Calculations on NiIrSe6 [P-1] with DFT-HSE06 yield a sizes of the largest moments within atomic spheres (Se) of 0.20 μB.
With DFT-HSE06, we obtain for Ce3Cu4As4O2 [I4/mmm] a sizes of the largest moments within atomic spheres (Ce) of 0.95 μB.
With DFT-HSE06, we obtain for Rb2SrV3F12 [C2/m] a sizes of the largest moments within atomic spheres (V) of 2.18 μB.
With DFT-HSE06, we obtain for MgNiI4 [P2/m] a sizes of the largest moments within atomic spheres (Ni) of 1.57 μB.
With DFT-HSE06, we obtain for Tl2NiCl5 [P4/mmm] a sizes of the largest moments within atomic spheres (Ni) of 1.01 μB.
With DFT-HSE06, we obtain for Sr2CuO2F2 [I4/mmm] a sizes of the largest moments within atomic spheres (Cu) of 0.65 μB.
Calculations on LaPd4Bi [F-43m] with DFT-HSE06 yield a sizes of the largest moments within atomic spheres (Pd) of 0.23 μB and a sizes of the largest moments within atomic spheres (Bi) of 0.17 μB.
With DFT-HSE06, we obtain for NpVI6 [P-31m] a sizes of the largest moments within atomic spheres (Np) of 3.25 μB and a sizes of the largest moments within atomic spheres (V) of 2.60 μB.
With DFT-HSE06, we obtain for CsK2YbCr2O8 [Cm] a sizes of the largest moments within atomic spheres (Yb) of 0.98 μB and a sizes of the largest moments within atomic spheres (Cr) of 0.75 μB.
With DFT-HSE06, we obtain for TlNiCoCl6 [P312] a sizes of the largest moments within atomic spheres (Ni) of 1.68 μB.
With DFT-HSE06, we obtain for SrBi4Cu3O12 [Im-3] a sizes of the largest moments within atomic spheres (Cu) of 0.69 μB.
Calculations on CsMgMnBr5 [C2/c] with DFT-HSE06 yield a sizes of the largest moments within atomic spheres (Mn) of 4.44 μB.
Calculations on Mn3CrO6 [R-3] with DFT-HSE06 yield a sizes of the largest moments within atomic spheres (Mn) of 3.39 μB and a sizes of the largest moments within atomic spheres (Cr) of 2.47 μB.
Calculations on Ra2AmMoO6 [Fmmm] with DFT-HSE06 yield a sizes of the largest moments within atomic spheres (Am) of 5.27 μB and a sizes of the largest moments within atomic spheres (Mo) of 0.54 μB.
With DFT-HSE06, we obtain for CsMnF4 [P4/n] a sizes of the largest moments within atomic spheres (Mn) of 3.28 μB. When CsMnF4 (P4/n) is measured, the ordered moment is 4 μB (for Mn, 2.2 K, neutron powder diffraction).
Calculations on Cu2FeCrO4 [P-3m1] with DFT-HSE06 yield a sizes of the largest moments within atomic spheres (Fe) of 4.05 μB, a sizes of the largest moments within atomic spheres (Cr) of 2.50 μB and a sizes of the largest moments within atomic spheres (O) of 0.28 μB.
Calculations on Zn2Fe3RhO8 [R-3m] with DFT-HSE06 yield a sizes of the largest moments within atomic spheres (Fe) of 4.06 μB and a sizes of the largest moments within atomic spheres (O) of 0.29 μB.
Calculations on SrCoCl4 [I41/a] with DFT-HSE06 yield a sizes of the largest moments within atomic spheres (Co) of 2.63 μB.
With DFT-HSE06, we obtain for CsCeCr2O8 [C2/m] a sizes of the largest moments within atomic spheres (Ce) of 0.94 μB.
Calculations on NiAmAtO6 [P312] with DFT-HSE06 yield a sizes of the largest moments within atomic spheres (Am) of 4.40 μB, a sizes of the largest moments within atomic spheres (Ni) of 1.64 μB and a sizes of the largest moments within atomic spheres (O) of 0.11 μB.
Calculations on CoVAsO6 [P-31c] with DFT-HSE06 yield a sizes of the largest moments within atomic spheres (Co) of 2.67 μB.
Calculations on Mn2I5Cl [Pm] with DFT-HSE06 yield a sizes of the largest moments within atomic spheres (Mn) of 4.35 μB and a sizes of the largest moments within atomic spheres (I) of 0.27 μB.
Calculations on LiCoRuF6 [P-31c] with DFT-HSE06 yield a sizes of the largest moments within atomic spheres (Co) of 2.65 μB and a sizes of the largest moments within atomic spheres (Ru) of 0.69 μB.
Calculations on Rb2PdRh2S4 [Fmmm] with DFT-HSE06 yield a sizes of the largest moments within atomic spheres (Rh) of 0.70 μB.